CrMoO3 [P2/c] by r²SCAN+U -> largest atomic moment 2.41 μB, magnetisation 0.00 T, lead of parallel spins over the best other order -135 meV per magnetic atom
TiSn2As4 [No. 156] by r²SCAN+rVV10 (remark: the magnetic order is undecided) -> largest atomic moment 0.32 μB, magnetisation 0.00 T, size of the spin polarisation at Fermi level 0.00 %, lead of parallel spins over the best other order -1 meV per magnetic atom
MgVSi2O6 [No. 15] by r²SCAN+U -> largest atomic moment 2.28 μB, magnetisation 0.00 T, lead of parallel spins over the best other order -3 meV per magnetic atom
VMnCoGa [P-43m] by r²SCAN -> largest atomic moment 2.65 μB, magnetisation 0.01 T, size of the spin polarisation at Fermi level 70 %; vs experimental value: VMnCoGa (alloy, Fm-3m): saturation moment per atom 0.0925 μB (5 K, magnetization)
Ba2Fe3PdAs4 [No. 72] by r²SCAN -> largest atomic moment 2.90 μB, magnetisation 0.00 T, size of the spin polarisation at Fermi level 0.00 %, lead of parallel spins over the best other order -230 meV per magnetic atom
Np2SbO2 [No. 139] by r²SCAN+rVV10 -> largest atomic moment 3.16 μB, magnetisation 0.00 T, size of the spin polarisation at Fermi level 0.00 %, lead of parallel spins over the best other order -85 meV per magnetic atom
Hf3TaFe4Sn4 [P-43m] by r²SCAN -> largest atomic moment 2.00 μB, magnetisation 0.35 T, size of the spin polarisation at Fermi level 78 %, lead of parallel spins over the best other order 32 meV per magnetic atom
Ba2Sr6Ag [No. 225] by r²SCAN+rVV10 -> largest atomic moment 0.10 μB, magnetisation 0.01 T, size of the spin polarisation at Fermi level 3 %
Ir2MnSi [No. 139] by r²SCAN -> largest atomic moment 3.67 μB, magnetisation 0.00 T, size of the spin polarisation at Fermi level 0.00 %, lead of parallel spins over the best other order -14 meV per magnetic atom
ScCrO4 [No. 35] by r²SCAN+U -> largest atomic moment 0.91 μB, magnetisation 0.18 T, lead of parallel spins over the best other order 3 meV per magnetic atom
AgTiO2 [C2/m] by r²SCAN+U -> largest atomic moment 0.14 μB, magnetisation 0.01 T, size of the spin polarisation at Fermi level 31 %, lead of parallel spins over the best other order 14 meV per magnetic atom
cubic Cr3B7O13Br boracite by r²SCAN -> largest atomic moment 3.13 μB, magnetisation 0.00 T, lead of parallel spins over the best other order -21 meV per magnetic atom
VFeRuGe [F-43m] by r²SCAN -> largest atomic moment 2.24 μB, magnetisation 0.00 T, size of the spin polarisation at Fermi level 0.00 %, lead of parallel spins over the best other order -198 meV per magnetic atom
FeZrO4 [No. 123] by r²SCAN+U -> largest atomic moment 3.99 μB, magnetisation 0.00 T, size of the spin polarisation at Fermi level 0.00 %, lead of parallel spins over the best other order -7 meV per magnetic atom
Na3HgRu4O12 [No. 146] by r²SCAN (remark: the magnetic order is undecided) -> largest atomic moment 1.40 μB, magnetisation 0.01 T, size of the spin polarisation at Fermi level 18 %, lead of parallel spins over the best other order -104 meV per magnetic atom
V3Se5 [No. 2] by r²SCAN+rVV10 -> largest atomic moment 1.87 μB, magnetisation 0.37 T, size of the spin polarisation at Fermi level 97 %, lead of parallel spins over the best other order 13 meV per magnetic atom
SrCu3O4 [No. 65] by HSE06 -> largest atomic moment 0.69 μB, magnetisation 0.00 T, lead of parallel spins over the best other order -108 meV per magnetic atom
FeCoB2 [No. 26] by r²SCAN (remark: the magnetic order is undecided) -> largest atomic moment 1.77 μB, magnetisation 0.00 T, size of the spin polarisation at Fermi level 0.00 %, lead of parallel spins over the best other order -4 meV per magnetic atom
BaGdO3 [No. 167] by HSE06 (remark: the magnetic order is undecided) -> largest atomic moment 6.75 μB, magnetisation 0.83 T, lead of parallel spins over the best other order 38 meV per magnetic atom
Ba2Mn(OH)6 [No. 14] by r²SCAN+U -> largest atomic moment 4.22 μB, magnetisation 0.00 T, lead of parallel spins over the best other order -2 meV per magnetic atom
NaCoP [P4/nmm] by r²SCAN (remark: the magnetic order is undecided) -> largest atomic moment 0.58 μB, magnetisation 0.14 T, size of the spin polarisation at Fermi level 50 %, lead of parallel spins over the best other order 1 meV per magnetic atom
Cr3BO6 [No. 62] by r²SCAN+U (remark: the magnetic order is undecided) -> largest atomic moment 2.34 μB, magnetisation 0.00 T, lead of parallel spins over the best other order -21 meV per magnetic atom
FePdF4 [No. 147] by r²SCAN+U (remark: the magnetic order is undecided) -> largest atomic moment 4.08 μB, magnetisation 0.26 T, size of the spin polarisation at Fermi level 9 %, lead of parallel spins over the best other order -84 meV per magnetic atom
SrTi3O4 [P-3m1] by r²SCAN+U -> largest atomic moment 0.99 μB, magnetisation 0.00 T, size of the spin polarisation at Fermi level 0.00 %, lead of parallel spins over the best other order -88 meV per magnetic atom
PbBiMnO4 [No. 55] by r²SCAN -> largest atomic moment 3.26 μB, magnetisation 0.00 T, lead of parallel spins over the best other order -52 meV per magnetic atom
Sc3Co2 [No. 12] by r²SCAN -> largest atomic moment 0.98 μB, magnetisation 0.00 T, size of the spin polarisation at Fermi level 0.00 %, lead of parallel spins over the best other order -7 meV per magnetic atom
CaMgFeTe3 [Pm] by r²SCAN -> largest atomic moment 3.30 μB, magnetisation 0.00 T, lead of parallel spins over the best other order -46 meV per magnetic atom
Ba3Fe2O6 [I4/mmm] by r²SCAN -> largest atomic moment 3.57 μB, magnetisation 0.00 T, lead of parallel spins over the best other order -227 meV per magnetic atom
TaFe2Rh [No. 216] by r²SCAN -> largest atomic moment 3.26 μB, magnetisation 1.16 T, size of the spin polarisation at Fermi level 0.00 %, lead of parallel spins over the best other order 134 meV per magnetic atom
double perovskite Gd2ZnTiO6 by r²SCAN -> largest atomic moment 6.85 μB, magnetisation 0.00 T, lead of parallel spins over the best other order -2 meV per magnetic atom
Re5Co2 [R-3m] by r²SCAN -> largest atomic moment 1.88 μB, magnetisation 0.54 T, size of the spin polarisation at Fermi level 5 %, lead of parallel spins over the best other order 5 meV per magnetic atom
SrCoSb2S5 [P212121] by r²SCAN+rVV10 -> largest atomic moment 2.40 μB, magnetisation 0.00 T, lead of parallel spins over the best other order -28 meV per magnetic atom